1. intermetallic V₂Pd₃Pt₃ (Fmmm, No. 69): WC (remark: doubtful: it includes the strain energy of another functional's geometry) formation energy -0.4 eV per atom
2. intermetallic Ni₂RuAl₃ (P4/mmm, No. 123): r²SCAN formation energy -0.7 eV per atom
3. strontium palladium phosphide (SrPdP) (P6̄m2, No. 187): r²SCAN formation energy -1.1 eV per atom
4. intermetallic Cr₅RhIr₆ (Immm, No. 71): r²SCAN formation energy -0.2 eV per atom
5. yttrium iridium fluoride (YIrF₆) (R3̄, No. 148): r²SCAN formation energy -2.9 eV per atom
6. GeSb₄Se₇ (P3̄m1, No. 164): HSE06+D3 formation energy -0.3 eV per atom
7. YCuZnAs2 (P3m1): r²SCAN formation energy -0.8 eV per atom
8. intermetallic Ba₅Ca (Cmmm, No. 65): r²SCAN formation energy 0.0 eV per atom
9. cesium cerium promethium selenide (Cs₂CePmSe₄) (P2/m, No. 10): r2SCAN+rVV10 formation energy -2.0 eV per atom
10. indium vanadium iodide (InVI₃) (R3c, No. 161): r2SCAN+U+rVV10 formation energy -0.6 eV per atom
11. tin germanide (SnGe₃) (P3m1, No. 156): r²SCAN formation energy 0.1 eV per atom
12. tantalum germanide (Ta₂Ge) (Pnma, No. 62): r²SCAN formation energy -0.4 eV per atom
13. intermetallic ScPtZn₂ (Fm3̄m, No. 225): PET-OMAD-S (machine-learned potential) formation energy -0.7 eV per atom
14. HfTa2VRe4 (R-3m): r²SCAN formation energy -0.4 eV per atom
15. CuAu-ordered AlAs₂In (P4̄m2, No. 115): r²SCAN formation energy -0.5 eV per atom
16. Ba2HFBr2 (P-4m2): GGA-PBEsol formation energy -2.4 eV per atom
17. Ta2VFeCo2 (C2/m): MACE-MPA-0 (machine-learned potential) formation energy -0.2 eV per atom
18. neodymium nickel germanide (NdNiGe₂) (Cmcm, No. 63): r²SCAN formation energy -0.8 eV per atom
19. SrGe₂ (strontium digermanide) (P3̄m1, No. 164): HSE formation energy -0.5 eV per atom
20. Tl4Y3NpS8 (R-3m): r2SCAN+rVV10 formation energy -1.7 eV per atom
21. AuBr₂Cl₃Cs₆ (C2/m, No. 12): r2SCAN+rVV10 formation energy -1.9 eV per atom
22. HfNb3Ru4 (Pmmm): r²SCAN formation energy -0.4 eV per atom
23. La₂S₃ (dilanthanum trisulfide) (Pnma, No. 62): r2SCAN+rVV10 formation energy -2.5 eV per atom; vs measured: formation enthalpy -1184 kJ/mol
24. AgSbTe₃ (R3m, No. 160): r2SCAN+rVV10 formation energy -0.1 eV per atom